Within r2SCAN+rVV10, KMgAsO$_4$·6H$_2$O (space group Pmn2$_1$, No. 31) is found to have an average atomic basin volume of potassium from Bader analysis of 22.2 Å3, an average atomic basin volume of magnesium from Bader analysis of 4.7 Å3, an average atomic basin volume of hydrogen from Bader analysis of 1.8 Å3, an average atomic basin volume of arsenic from Bader analysis of 8.0 Å3 and an average atomic basin volume of oxygen from Bader analysis of 18.2 Å3. Cl4 Cs2 Hg2 Sn1 (space group I4/mmm, No. 139) was studied in r2SCAN+rVV10, where its 5d-projected local density of states at the Fermi level per eV per mercury atom equals 0.004, its 5s-projected local density of states at the Fermi level per eV per tin atom equals 0.072, its 5p-projected local density of states at the Fermi level per eV per tin atom equals 0.13 and its 3p-projected local density of states at the Fermi level per eV per chlorine atom equals 0.019. HfS$_2$ (hafnium disulfide) (space group P6$_3$/mmc, No. 194) was studied in HSE06 with spin–orbit coupling, where its thermoelectric power of the undoped crystal at 900 K equals -150 μV K⁻¹. ordered Mg$_{0.25}$Zn$_{0.75}$S (space group P$\bar{4}$3m, No. 215) was studied in r2SCAN+rVV10, where its maximum acousto-optic figure of merit M$_2$ for longitudinal waves equals 0.98 10⁻¹⁵ s³/kg, its maximum Brillouin figure of merit n⁷p²/(ρv) equals 49.3 10⁻⁹ m² s/kg, its dn_avg/dP equals 0.83 10⁻³ per GPa and its stress-optical constant C$_{max}$ equals 16.9 per TPa. Within HSE06 with spin–orbit coupling, holes in Sr3Ti2O5F4 (space group I4/mmm) is found to have a thermopower at 600 K for a doping level of 1e+18 cm⁻³ of 669 μV K⁻¹, a thermopower at 600 K for a doping level of 1e+19 cm⁻³ of 471 μV K⁻¹, a thermopower at 600 K for a doping level of 1e+20 cm⁻³ of 274 μV K⁻¹ and a thermopower at 600 K for a doping level of 1e+21 cm⁻³ of 92 μV K⁻¹. Within r2SCAN, Au1 Ca1 Sr3 (space group Cm, No. 8) is found to have a density of 3.89 g/cm3. Within PBEsol, As1 Se1 Ta1 (space group P4/nmm, No. 129) is found to have a density of 10.27 g/cm3, a mean nearest-neighbor separation of 2.706 Å, an a of 3.810 Å, a lattice parameter c of 7.457 Å and a Ta-site bond length averaged over the 9 nearest neighbours of 2.762 Å. a niobium-tin (100)/zinc diphosphide (001) junction was studied in r2SCAN+rVV10, where its minimum interfacial distance equals 2.51 Å and its interface dipole Δ equals -0.728 eV. Within r2SCAN, In1 Pd1 Sb1 (101) (space group P4$_2$/mmc, No. 131) is found to have an electron work function of 4.4 eV. Within r2SCAN, ScZrNi2Sn2 (space group R3m) is found to have a B$_0$ of 116 GPa. Rb2UBr6 (space group Fm-3m) (+3% biaxial strain in the (001) plane) was studied in PBEsol (remark: doubtful), where its DOS near E$_F$ (about ±0.2 eV) equals 1.101 states/eV per atom and its spin polarization near E$_F$ equals 100 %. GaGeMoO6 (space group P42nm) was studied in r2SCAN+U, where its 298 K rms displacement ⟨u_c²⟩^(1/2) of oxygen atoms equals 0.060 Å and its square root of the mean-square displacement (MSD) of O along an axis normal to c at 298 K equals 0.068 Å. Within SOGGA11, Tl3TaSe4 (space group I-43m) (on the lattice of Tl3TaS4) is found to have a lowest zone-center optical phonon frequency (negative if imaginary) of -50.72 cm-1. In4 N3 Sb1 (space group Pm, No. 6) was studied in PBEsol, where its mean atomic volume equals 19 Å^3/atom. Within r2SCAN with spin–orbit coupling, SnBr$_4$·5H$_2$O (space group C2/c, No. 15) is found to have a VB spin splitting of 0.00 meV, a valence-band spin-splitting coefficient α of 0.00 eV Å, a conduction-electron spin splitting of 0.00 meV and a spin-splitting coefficient α$_{CB}$ of 0.00 eV Å. NaPu2Br6 (space group R3) was studied in r2SCAN+rVV10, where its effective mass of electrons equals 12.00 m_0. Within r2SCAN+U, Mn4 O8 Sr1 (space group C2/m, No. 12) is found to have a 300 K effective density of valence-band states N$_V$ of 4.7e+19 per cm³, a valence-band separation E$_{v1}$ − E$_{v2}$ within the VBM spin channel of 0.02 eV and an absolute VBM↑–VBM↓ separation of 1.59 eV. Ag4 Al1 In3 Sr2 (space group P$\bar{4}$m2, No. 115) was studied in r2SCAN, where its product of resistivity and electron mean free path along the least favourable axis equals 20.0 ×10⁻¹⁶ Ω m². Within r2SCAN+rVV10 with HSE06 band edges, a calcium oxide (100)/MgAl$_2$Se$_4$ (0001) junction is found to have a valence band offset ΔE$_v$ (positive if lower in the substrate) of 0.28 eV and a conduction band offset ΔE$_c$ (positive if lower in the substrate) of 3.63 eV. Ca2 Ni1 Pd3 Sb4 (space group P$\bar{4}$m2, No. 115) was studied in r2SCAN, where its density of states at the Fermi level with spin-orbit coupling equals 0.46 per eV per atom. Hg1 I6 Mn1 Na2 (space group R3, No. 146) was studied in r2SCAN+U+rVV10, where its Hg 5d orbital occupancy per atom equals 10, its normalized first moment of the occupied Hg 5d projected density of states about the VBM equals -5.96 eV, its Mn 3d orbital occupancy per atom equals 5.3, its normalized first moment of the occupied Mn 3d projected density of states about the VBM equals -3.66 eV, its I 5p orbital occupancy per atom equals 5.6 and its normalized first moment of the occupied I 5p projected density of states about the VBM equals -1.41 eV. Within r2SCAN, As1 Ba1 Ni1 (space group P6$_3$/mmc, No. 194) is found to have a μ_0M_s of 0.031 T and a degree of spin polarisation at the Fermi energy of -40 %. ordered Mn$_2$Ga$_{0.5}$Al$_{0.5}$ (100) (space group Cmmm, No. 65) (5.8 Å film) was studied in PBEsol (remark: doubtful), where its magnetization M equals 0.0 μB/atom. Experimentally, SiSe2 (Ibam) has a volume of 28.28 Å³/atom (diffraction). Within CAM-B3LYP, SiSe$_2$ (silicon diselenide) (space group I$\bar{4}$2d, No. 122) is found to have a mean atomic volume of 27 Å^3/atom. C$_{14}$H$_{18}$MgO$_6$ (space group P2$_1$/c, No. 14) was studied in r2SCAN with spin–orbit coupling, where its VB spin splitting equals 0.00 meV, its valence-band spin-splitting coefficient α equals 0.00 eV Å, its conduction-electron spin splitting equals 0.00 meV and its spin-splitting coefficient α$_{CB}$ equals 0.00 eV Å. Within r2SCAN+rVV10, Br1 H2 Nd1 (space group R$\bar{3}$m, No. 166) (remark: 4f levels left out) is found to have a calculated lowest direct bandgap of 2.29 eV. Within vdW-DF-cx, Pb5 Si2 Sn1 (space group I$\bar{4}$, No. 82) is found to have a DOS near E$_F$ (about ±0.4 eV) of 0.208 states/eV per atom. Within N12, Bi$_2$O$_2$S (bismuth oxysulfide) (space group Pnnm, No. 58) (remark: doubtful) is found to have an orientationally averaged effective hole mass (harmonic average) of 1.190 m_0. Within r2SCAN+rVV10 and r2SCAN, CdZn3Se4 (space group P-4m2) is found to have a dimensionless Fröhlich coupling strength for electrons of 0.375, an electron polaron binding energy of 11 meV, an electron-polaron mass m$_{pol}$ of 0.12 m_0, a hole–LO-phonon Fröhlich coupling α$_h$ of 0.802, a binding energy of the hole polaron of 23 meV and a m* (hole polaron) of 0.62 m_0. In experiments on C16H12MnN2O4 (P-1), the volume is 9.89 Å³/atom (293 K, diffraction). C$_{16}$H$_{12}$MnN$_2$O$_4$ (space group P$\bar{1}$, No. 2) was studied in r2SCAN+rVV10, where its mean atomic volume equals 9 Å^3/atom. Within r2SCAN, Li2 Pu1 S6 Zr2 (space group C2/m, No. 12) is found to have a density of states at the Fermi level with spin-orbit coupling of 0.34 per eV per atom. Within r2SCAN+rVV10, ordered RbI$_{0.25}$Br$_{0.75}$ (space group I4/mmm, No. 139) is found to have a Rb 4p orbital occupancy per atom of 6.0, a normalized first moment of the occupied Rb 4p projected density of states about the VBM of -8.99 eV, an I 5p orbital occupancy per atom of 5.7, a normalized first moment of the occupied I 5p projected density of states about the VBM of -0.29 eV, a Br 4p orbital occupancy per atom of 5.8 and a normalized first moment of the occupied Br 4p projected density of states about the VBM of -0.56 eV.